Calculated properties

Ca3GaN3 (space group Imm2) by r2SCAN -> maximum thickness-extensional electromechanical coupling coefficient k_t² 1.2 %, maximum longitudinal piezoelectric strain coefficient d 6.8 pC/N, maximum longitudinal piezoelectric stress coefficient 0.42 C/m2, largest longitudinal piezoelectric voltage constant (g_33,max) 57.5 mV m/N, hydrostatic charge constant (d_h) 1.1 pC/N, maximum shear piezoelectric coefficient over all crystal orientations 14.2 pC/N
CaRh4P2 (space group Cmmm) by r²SCAN+rVV10 -> E_form -0.82 eV/atom
Zr5Ir3B (space group P63/mcm), (10-10) surface by r2SCAN -> work function Φ 4.34 eV
hexagonal Li3Sb (space group P63/mmc) by HSE06 -> E_form -0.73 eV/atom
Lu3CuC4 (space group Immm) by r2SCAN -> total magnetic moment per atom 0.00 μ_B/atom
AlCr3S6 (space group Pna21) by r2SCAN -> volume 18.0 Å³/atom
3R-CuAlO2 by PBEsol -> calculated E_g (direct) 2.652 eV
Ca2Cd2P2Te (space group R-3m) by r²SCAN+rVV10 with independent particles and r²SCAN+rVV10's gap -> ε_∞ (IPA) 8.94, polarization anisotropy of the absorption onset 0.11 eV
FrFeF3 (space group C2) by r²SCAN+U -> E_form -2.71 eV/atom
YBO3 (space group R-3c) by r²SCAN+U -> volume 11.9 Å³/atom; vs experiment: YBO3 (Cmcm): volume = 10.89 Å³/atom (diffraction)
Ta5Mo2Re (space group P4/mmm) by phonons alone in PBEsol, at 300 K -> electronic mean free path ℓ at room temperature 14.9 nm
LiMn3O6 (space group C2/m) by r²SCAN+U -> maximum atomic magnetic moment μ_max 3.35 μ_B, J_s 0.00 T, energy advantage of parallel spin alignment over the best alternative arrangement -10 meV per magnetic atom
Rb3Pt2Sc3S10 (space group C2/m) by r²SCAN+rVV10 -> total magnetic moment per atom 0.00 μ_B/atom
LaRu2 (space group P6/mmm) by PW91 -> average DOS within approximately ±0.2 eV of the Fermi level 1.165 states/eV per atom, mean Fermi speed 3.182 10⁵ m/s
rock-salt TaC (space group Fm-3m), at 2 GPa by PBEsol (remark: without LO-TO splitting) -> highest phonon wavenumber at q = 0 (without LO–TO splitting) 572 1/cm
Be2CrF6 (space group P21/c) by r²SCAN+U+rVV10 -> density ρ 2.82 g/cm3, energy relative to competing phases 33 meV atom⁻¹
Cs3AlCl6 (space group Fm-3m) by r²SCAN+rVV10 -> volume 33.3 Å³/atom
Rb3NbS4 (space group I-43m) by HSE06 -> calculated E_g^dir 3.22 eV
ZnTi(BO3)2 (space group R-3) by r²SCAN+rVV10 -> frequency of the lowest-lying optical mode 169 1/cm, highest optical phonon frequency for q → 0 including the nonanalytic term 1390 1/cm, total bandwidth of hyperbolic dispersion 521 1/cm
Li2Mg4O5 (space group P-3m1) by HSE06 -> calculated band gap 6.57 eV
Zr2Rh (space group P6222), temperature: 300 by PET-OMAD, anharmonic (SCPH), on a structure that the potential relaxed and DFT didn't -> static ω_min in the supercell (SCPH, ML potential, T = 300 K) 19 1/cm, lowest static phonon frequency among unit-cell-doubling modes at room temperature from SCPH using a machine-learning interatomic potential 19 1/cm, lattice anharmonicity σ for thermal plus zero-point displacements at room temperature by SCPH with a machine-learning force field 0.23, F_vib(300 K, SCPH, MLIP) -46.4 meV atom⁻¹, lowest temperature of dynamical stability from SCPH with an MLIP 0.0 K, anharmonicity measure σ^A at room temperature without zero-point motion (SCPH, machine-learned potential) 0.23
MoCrReB6 (space group P3m1) by r2SCAN -> shear modulus of elasticity 254 GPa, tensile modulus 598 GPa
VF3 (space group P42/mnm) by r2SCAN -> density ρ 3.64 g/cm3, energy relative to competing phases 54 meV atom⁻¹, cohesive energy (E_coh) 5.06 eV/atom; vs experiment: VF3 (R-3c): cohesive energy = 5.09 eV per atom (heats of formation); VF3 (rhombohedral, R-3c): density = 3360 kg/m³
sarcopside-type Ni3(PO4)2 (space group P21/c) by r²SCAN+rVV10 -> maximum atomic magnetic moment μ_max 1.67 μ_B, J_s 0.00 T, energy advantage of parallel spin alignment over the best alternative arrangement -8 meV per magnetic atom
ordered Ge0.5Si0.5C (space group P-4m2) by r2SCAN -> E_form -0.02 eV/atom
TlSb (space group Pm-3m) by r²SCAN+rVV10 -> density ρ 9.57 g/cm3, energy relative to competing phases 215 meV atom⁻¹, cohesive energy (E_coh) 2.38 eV/atom, electronic DOS g(E_F) 0.54 per eV per atom
3C-SiC (space group F-43m), +2% biaxial strain in the (110) plane by PBEsol on HSE06 bands + spin-orbit coupling -> orientation-averaged electron mobility at room temperature 1885 cm²/(V s), μ_n (∥ strain plane, avg., 300 K) 1996 cm²/(V s), cross-plane electron mobility (normal to the strained plane, 300 K) 1663 cm²/(V s), orientation-averaged mobility of holes at room temperature 389.2 cm²/(V s), mean in-plane hole mobility at room temperature (plane of strain) 171.6 cm²/(V s), hole mobility μ_h normal to the plane of strain at room temperature 824.4 cm²/(V s); vs experiment: SiC (3C, F-43m): hole mobility = 0.005 m²/(V s) (300 K, undoped); unstrained SiC (3C, F-43m): electron mobility = 1000 cm²/(V s) (low field)
LiScS2 (space group R-3m) by MS2 -> hole effective mass (harmonic mean over directions) 0.541 m_e
Na2HgSe2 (space group I4/mmm) by SevenNet-0 (machine-learned potential) -> volume 30.3 Å³/atom
KTaO3 (space group Pm-3m), -1.2% biaxial strain in the (001) plane by GW (G₀W₀@PBE) -> calculated E_g (direct) 4.155 eV; vs experiment: unstrained KTaO3 (Pm-3m): smallest direct gap = 4.15 eV (295 K, spectroscopic ellipsometry)
Ga2NP (space group P-4m2) by LDA -> E_form -0.35 eV/atom
PbMg2Se3 (space group P-3m1) by r²SCAN+rVV10 -> incompressibility 63 GPa